| Formula | Symmetry | Case | Theory | Result | measured |
|---|---|---|---|---|---|
| monoclinic Mg2BaSi2O7 | C2/c, No. 15 | biaxially strained by +1.5% in the (001) plane | r2SCAN | lowest optical phonon at the zone centre (negative if imaginary) 55.17 cm⁻¹ | - |
| orthorhombic SrN6 | Fddd, No. 70 | at 5 GPa | r2SCAN | lowest optical phonon at the zone centre (negative if imaginary) -51.14 cm⁻¹ | - |
| orthorhombic AuRb2As | Cmcm, No. 63 | at the lattice parameters of Cs2AuAs | HSE06 | lowest optical phonon at the zone centre (negative if imaginary) 26.11 cm⁻¹ | - |
| RbCa2Cl5 | Immm | +1.2% shear strain between [010] and [100] | PBEsol | lowest optical phonon at the zone centre (negative if imaginary) 40.15 cm⁻¹ | - |
| trigonal ZnBeMgSe3 | P3m1, No. 156 | +2.4% shear deformation between [1-100] and [0001] | r2SCAN | lowest optical phonon at the zone centre (negative if imaginary) 47.03 cm⁻¹; mean electronic relative permittivity 5.346; long-wavelength refractive index (mean over directions) 2.312 | - |
| monoclinic TiZrHfS6 | Cm, No. 8 | [010] axis strained uniaxially by -2.4% | PET-OMAD-S+D3(BJ) (machine-learned potential) | lowest optical phonon at the zone centre (negative if imaginary) 62.42 cm⁻¹ | - |
| monoclinic NbTaGa2O8 | P2, No. 3 | - | HSE06 | lowest optical phonon at the zone centre (negative if imaginary) 128.0 cm⁻¹ | - |
| PbTi2O5 | Pmmn | at 4.5 GPa | PBEsol | lowest optical phonon at the zone centre (negative if imaginary) 31.34 cm⁻¹; mean electronic relative permittivity 6.623; long-wavelength refractive index (mean over directions) 2.574 | - |
| rhombohedral SnGe2Si7 | R3m, No. 160 | - | PBEsol | lowest optical phonon at the zone centre (negative if imaginary) 50.25 cm⁻¹; mean lattice thermal conductivity at 300 K 29.89 W/(m K); lattice thermal conductivity across the c axis at 300 K 38.25 W/(m K); lattice thermal conductivity along the c axis at 300 K 13.19 W/(m K); mean lattice thermal conductivity at 300 K with a single isotope of each element 33.36 W/(m K) | - |
| alpha-B | R-3m, No. 166 | [11-20] axis strained uniaxially by +0.75% | PBEsol | lowest optical phonon at the zone centre (negative if imaginary) 488.5 cm⁻¹; mean lattice thermal conductivity at 300 K 113.4 W/(m K); lattice thermal conductivity across the c axis at 300 K 88.90 W/(m K); lattice thermal conductivity along the c axis at 300 K 162.5 W/(m K); mean lattice thermal conductivity at 300 K with a single isotope of each element 132.0 W/(m K) | unstrained B (phase not stated): thermal conductivity 27 W/(m K) (near room temperature), thermal conductivity 28.6 W/(m K) (polycrystal, 293 K); unstrained B (β, R-3m): thermal conductivity 0.27 W/(cm K) (single crystal, 290 K, averaged over crystal directions) |
| triclinic Bi4MgO8 | P-1, No. 2 | biaxially strained by +2% in the (001) plane, cell otherwise fixed | PET-OMAD-S+D3(BJ) (machine-learned potential) | lowest optical phonon at the zone centre (negative if imaginary) 51.73 cm⁻¹ | - |
| BaMgHg2Al2 | P-3m1 | - | HSE06 | lowest optical phonon at the zone centre (negative if imaginary) 30.11 cm⁻¹ | - |
| tetragonal NbAlO4 | I-4m2, No. 119 | - | PET-OMat-S (machine-learned potential) | lowest optical phonon at the zone centre (negative if imaginary) 164.2 cm⁻¹; mean lattice thermal conductivity at 300 K 10.61 W/(m K); lattice thermal conductivity across the c axis at 300 K 12.14 W/(m K); lattice thermal conductivity along the c axis at 300 K 7.537 W/(m K); mean lattice thermal conductivity at 300 K with a single isotope of each element 10.61 W/(m K) | NbAlO4 (C2/m): thermal conductivity 2 W/(m K) (polycrystal, 90.6% dense, 298 K, laser flash with DSC heat capacity) |
| trigonal Ni2Pt7 | P-31m, No. 162 | biaxially strained by +0.8% in the (11-20) plane | r2SCAN | lowest optical phonon at the zone centre (negative if imaginary) 60.16 cm⁻¹ | - |
| GeSiC2 | P-6m2 | -1% uniaxial strain along [11-20] | r2SCAN+D3(BJ) | lowest optical phonon at the zone centre (negative if imaginary) 34.37 cm⁻¹ | - |
| orthorhombic Zn4HgS4Se | Imm2, No. 44 | - | PBEsol | lowest optical phonon at the zone centre (negative if imaginary) 30.93 cm⁻¹ | - |
| orthorhombic Al3InPAs3 | Pmm2, No. 25 | at 4 GPa | PBEsol | lowest optical phonon at the zone centre (negative if imaginary) 49.39 cm⁻¹ | - |
| trigonal Sn3S2Se4 | P-3m1, No. 164 | - | HSE06+D3(BJ) | lowest optical phonon at the zone centre (negative if imaginary) 23.99 cm⁻¹ | - |
| PbVO2H | P4/mmm | on the lattice of BaVO2H | SOGGA | lowest optical phonon at the zone centre (negative if imaginary) -44.20 cm⁻¹ | - |
| rhombohedral BiKTe2 | R3m, No. 160 | - | PBEsol | lowest optical phonon at the zone centre (negative if imaginary) 67.18 cm⁻¹; mean lattice thermal conductivity at 300 K 1.416 W/(m K); lattice thermal conductivity across the c axis at 300 K 1.573 W/(m K); mean lattice thermal conductivity at 300 K with a single isotope of each element 1.426 W/(m K) | - |
| tetragonal Pd2VTiSi4 | P4/mmm, No. 123 | - | PET-OMat-S (machine-learned potential) | lowest optical phonon at the zone centre (negative if imaginary) 46.24 cm⁻¹ | - |
| PbSnSSe | R3m | - | PBEsol | lowest optical phonon at the zone centre (negative if imaginary) 42.00 cm⁻¹ | - |
| orthorhombic LaGeN2F | Cmcm, No. 63 | [100] axis strained uniaxially by -0.8% | PET-OMat-S (machine-learned potential) | lowest optical phonon at the zone centre (negative if imaginary) 64.04 cm⁻¹ | - |
| monoclinic Ca5Te3SSe | Cm, No. 8 | - | HSE06 | lowest optical phonon at the zone centre (negative if imaginary) 63.79 cm⁻¹ | - |